| Compound | Space group | Case | Theory | Result | experiment |
|---|---|---|---|---|---|
| AcCsO3Zn | P2_1/m | - | r²SCAN | hole effective mass along b 2.0 m_e; mh* (3° from c*) 6.1 m_e; effective hole mass along a direction 3° from the a axis 11 m_e | - |
| AsBaK | F-43m | - | WC | ΔHf -0.76 eV/atom | - |
| SrCo(AsO4)(OH) | P212121 | (110) surface, ending in O over O, Sr and AsO2 | r2SCAN+U | surface energy 0.83 J m-2 | - |
| C22H40N14S4 | P-1 | - | r2SCAN+rVV10 | energy separation between the two highest valence bands 0.00 eV | - |
| Ca3OSi | Imma | - | HSE06 | theoretical min. direct gap 0.615 eV | band gap 0.87 eV (powder, diffuse reflectance) |
| Se2Ti | P4_2/mnm | - | PBEsol+DMFT | maximum long-time d-shell magnetic moment in the paramagnetic phase 0.063 μ_B; largest instantaneous d-shell magnetic moment 1.499 μ_B; quasiparticle mass enhancement 1/Z 1.102 | - |
| C4CaO4 | I4_1/amd | - | TM | conduction-band effective mass 2.16 m_e | - |
| AgLiNp2O2Te2 | P-4m2 | - | r²SCAN | cohesive energy per atom 4.99 eV/atom; mass per unit volume 8.67 g/cc; ΔHf (incl. SOC) -2.011 eV/atom | - |
| Cr2MoSi | Ama2 | - | r²SCAN | average volume per atom 12.4 A^3/atom | - |
| Sr3Sc2O6 | I4/mmm | holes | r2SCAN with spin–orbit coupling | highest power factor normalised by the relaxation time at 300 K 6.0 ×10¹⁰ W/(m K² s); highest power factor normalised by the relaxation time at 600 K 15 ×10¹⁰ W/(m K² s); highest power factor normalised by the relaxation time at 900 K 30 ×10¹⁰ W/(m K² s) | - |
| AuF6Mn | R-3 | - | r²SCAN | mean density of states in a window of roughly ±0.2 eV centred on EF 0.460 states/eV per atom; spin polarisation near the Fermi level 100 %; maximum site-projected spin moment 2.690 μ_B | - |
| B4Co3Fe | Pm | - | r²SCAN | ħω_p 1.85 eV; rms band velocity at the Fermi level 1.95 ×10⁵ m/s; electrical resistivity times electron MFP 31.5 ×10⁻¹⁶ Ω m²; minimum plasma frequency 1.62 eV; largest principal value of ωp 2.13 eV; ρλ product along the best axis 25.5 ×10⁻¹⁶ Ω m² | - |
| wurtzite AlP | P6_3mc | - | GW (G₀W₀@r2SCAN) | theoretical VBM–CBM gap 3.04 eV | AlP (F-43m): band gap 2.5 eV (0 K) |
| Sc4SiZn3 | R-3m | - | r²SCAN | ħω_p 2.98 eV; rms band velocity at the Fermi level 3.05 ×10⁵ m/s; electrical resistivity times electron MFP 19.3 ×10⁻¹⁶ Ω m²; minimum plasma frequency 2.98 eV; largest principal value of ωp 2.99 eV; ρλ product along the best axis 18.9 ×10⁻¹⁶ Ω m² | - |
| Ti3MoRu2 | P4/mmm | on the lattice of Zr3MoRu2 | HSE06 | lowest zone-center optical phonon frequency (negative if imaginary) 72.90 cm-1 | - |
| alpha-HgI2 | - | (114) slab, top layer I, then Hg | r2SCAN+rVV10 | outward relaxation of surface I atoms relative to the slab center -0.04 Å | - |
| NdSe8W6 | R-3 | - | r2SCAN+rVV10 | current spin polarization (I_maj − I_min)/(I_maj + I_min) 0.00 %; square root of the Fermi-surface average of v_F² 1.75 10⁵ m/s; minimum directional plasma frequency 0.94 eV; product of bulk resistivity and electron mean free path 49.2 10⁻¹⁶ Ω m²; best-axis ρλ product 24.4 10⁻¹⁶ Ω m²; product of bulk resistivity and mean free path along the least favourable axis 100.4 10⁻¹⁶ Ω m² | - |
| YNbPd2Sn2 | Pmn21 | - | HSE06 | theoretical minimum direct energy gap 0.70 eV; theoretical band-gap energy (incl. SOC) 0.54 eV; theoretical Eg^dir (with SOC) 0.69 eV | - |
| K2Hg2Br5 | C2/m | - | r2SCAN+rVV10 | Im ε_inter at ħω = 3 eV 1.0; Im ε_inter at ħω = 5 eV 1.2 | - |
| Ba2Bi4CaIn2 | C2/m | - | r2SCAN+rVV10 | bulk modulus K 31 GPa | - |
| AgCl6Sn | C2/m | - | r2SCAN+rVV10 | effective mass of electrons at an angle of 6° to [101] 3.4 m_e; conduction-band effective mass along b 14 m_e | - |
| C10H10Cl2N2 | P-1 | - | r2SCAN+rVV10 | electron effective mass mn* (density of states) 8.9 m_e; electron effective density of states (Nc) at 300 K 6.7e+20 cm^-3; splitting between the lowest and second-lowest conduction bands 0.02 eV; hole effective mass mp* 9.0 m_e; density of states effective mass of holes 11 m_e; valence-band effective DOS at 300 K 9.1e+20 cm^-3 | - |
| AgBaInTe3 | P2_1/m | - | r2SCAN+rVV10 shifted to the HSE06 gap | static index of refraction (electronic only) 2.83; ion-clamped dielectric constant 7.99; optical constant n at 589 nm 3.24; static electronic birefringence 0.060; Δn(589 nm) 0.104; absorption threshold for vertical transitions at α = 1 μm⁻¹ 1.27 eV | - |
| Co5Cu | P2/m | +3% isotropic strain within the (010) plane | PET-OMat-S (machine-learned potential) | average volume per atom 11.5 A^3/atom | - |